First-principles data

rhombohedral TlFe3S2O14H6 (space group #166) by r2SCAN+U -> magnitude of the Fe spin magnetic moment with spin-orbit coupling 4.04 μ_B, net spin moment with SOC 5.00 μB per formula unit
orthorhombic Zr6ZnN4 (space group #63) by DFT-r2SCAN -> ρ 7.07 g/cm³, ΔE vs. competing phases 18 meV/atom, E_coh per atom 6.49 eV per atom, total density of states (TDOS) at EF 0.34 per eV per atom
BaTe(100) (Fm-3m) deposited on CsHgF3(100) (Pm-3m) by r2SCAN+rVV10 with HSE06 band edges -> valence-band edge of BaTe above that of CsHgF3 2.21 eV, conduction-band edge of BaTe above that of CsHgF3 1.92 eV
Sr3Cu4Zn4 (space group Immm) by DFT-r2SCAN -> elastic constant C44 19.8 GPa, elastic constant C55 18.5 GPa, elastic constant C66 11.0 GPa
rock-salt NaBr (space group Fm-3m), (110) surface, ending in NaBr over NaBr, from the bulk band edges by r2SCAN+rVV10 -> CBM depth below vacuum 1.64 eV; vs experiment: NaBr (Fm-3m): surface electron affinity = 0.4 eV (experimental parameter quoted from the review by Poole et al.)
monoclinic C10H7F3N2O2 (space group #4) by DFT-HSE06 -> calculated E_gap 3.86 eV
tetragonal PaCs3Cl8 (space group #121) by DFT-HSE06 -> calculated E_gap 3.13 eV
tetragonal ordered Ag3In0.5Al0.5 (space group #123) by DFT-r2SCAN -> worst-axis ρ0λ 10.1 ×10⁻¹⁶ Ω m²
tetragonal AlCuS2 (space group #111) by DFT-HSE06 -> calculated E_gap 3.02 eV; vs experiment: AlCuS2 (I-42d): band gap = 3.5 eV (optical absorption and thermoreflectance)
ZrCuSiAs-type ZnLaAsO by HSE06 with spin–orbit coupling -> thermopower S (undoped, a direction, 600 K) -388 uV/K, thermopower S (undoped, a direction, 900 K) -238 uV/K, intrinsic Seebeck coefficient along the c axis at 600 K -588 uV/K, intrinsic Seebeck coefficient along the c axis at 900 K -421 uV/K
SrYCuTeS2 (space group Cmcm) by r2SCAN with spin–orbit coupling (remark: The undoped crystal's own electrons and holes change the coefficient by 10 μV/K or more up to 10¹⁸ per cm³ at 900 K, and the second set's often at heavier doping and lower temperature too. Those values hang on the gap, and on giving electrons and holes the same relaxation time. r2SCAN usually makes a gap too narrow. HSE06 gives these bands a gap of 1.42 eV) -> thermopower S (undoped, a direction, 600 K) 206 uV/K, thermopower S (undoped, a direction, 900 K) 119 uV/K, Seebeck tensor component Sbb at 600 K without doping -972 uV/K, Seebeck tensor component Sbb at 900 K without doping -690 uV/K, intrinsic Seebeck coefficient along the c axis at 600 K 60 uV/K
monoclinic C12H14CuO7P2 (space group #15) by DFT-HSE06 -> calculated E_gap 3.75 eV
hexagonal InCuZr (space group #194) by DFT-PBEsol -> lowest zone-center optical phonon frequency (negative if imaginary) 58.17 1/cm, phonon contribution to the basal-plane electrical resistivity at 300 K 29.11 μΩ·cm, c-axis resistivity due to electron-phonon scattering at 300 K 43.36 μΩ·cm, electron-phonon mass enhancement parameter λ 0.257, electron MFP at 300 K 8.815 nm
CuSbTe (space group Pmn21), on the lattice of NiSbTe by AM05 -> density of states within about 0.2 eV of the Fermi energy 0.389 states/eV per atom
AgSO4 (space group P-1) by DFT-r2SCAN (remark: without LO-TO splitting) -> highest Γ-point phonon frequency 1099 1/cm; vs experiment: AgSO4 (beta, monoclinic CuSO4-related, P21/c): highest zone-centre phonon = 1184 cm⁻¹ (powder, Raman spectroscopy)
hexagonal ZnTi2N (space group #194), 300 K by DFT-r2SCAN (remark: metallic, and in good metals electrons carry most of the heat; the lattice part leaves out scattering by electrons, so may be too high) -> κel at 300 K from the Wiedemann–Franz relation 21 W/m·K, lattice thermal conductivity along the a axis 9.8 W/m·K, lattice thermal conductivity along [010] 9.8 W/m·K, c-axis lattice thermal conductivity 7.9 W/m·K
γ-Y2Si2O7, point defect Si(i), in the growth environment that most promotes this defect by r2SCAN with HSE06 band edges (remark: further charges may be stable) -> formation energy in the -2 charge state with the Fermi level at the valence band maximum 15.06 eV, formation energy in the -3 charge state with the Fermi level at the valence band maximum 22.30 eV, formation energy in the -4 charge state with the Fermi level at the valence band maximum 28.63 eV
a-Tm0.7La0.3O1.29N0.14/GaN stack by r2SCAN with hybrid band edges (remark: a learned potential made the glass; 4f levels left out) -> valence-band edge of GaN above that of Tm0.7La0.3O1.29N0.14 -0.629 eV
tetragonal Ga2MgSi2 (space group #139) by MACE-MPA-0 (machine-learned potential) -> heat of formation 0.17 eV per atom
tetragonal ZnCuSrGe2 (space group #119) by DFT-r2SCAN -> Drude plasma energy ħΩ_p 4.74 eV, rms Fermi velocity ⟨v_F²⟩^(1/2) 8.68 ×10⁵ m/s, ρλ 19.5 ×10⁻¹⁶ Ω m², ωp,min 4.12 eV, ωp,max 5.02 eV, ρλ product along the best axis 17.8 ×10⁻¹⁶ Ω m²
tetragonal SnNi4Mg2Sb (space group #123) by r2SCAN, Reuss's bound at 300 K -> r2SCAN Reuss-averaged bulk modulus at 300 K 119.0 GPa
monoclinic Ru2CoLa8 (space group #12) by DFT-r2SCAN -> worst-axis ρ0λ 43.6 ×10⁻¹⁶ Ω m²
tetragonal Al7NiY2 (space group #109) by DFT-r2SCAN -> incompressibility 89 GPa
triclinic FeW3P6O24 (space group #1) by r2SCAN+U -> elastic constant C24 13.2 GPa, elastic constant C25 13.8 GPa, elastic constant C26 -2.5 GPa, elastic constant C34 -2.1 GPa, elastic constant C35 5.3 GPa, elastic constant C36 -0.5 GPa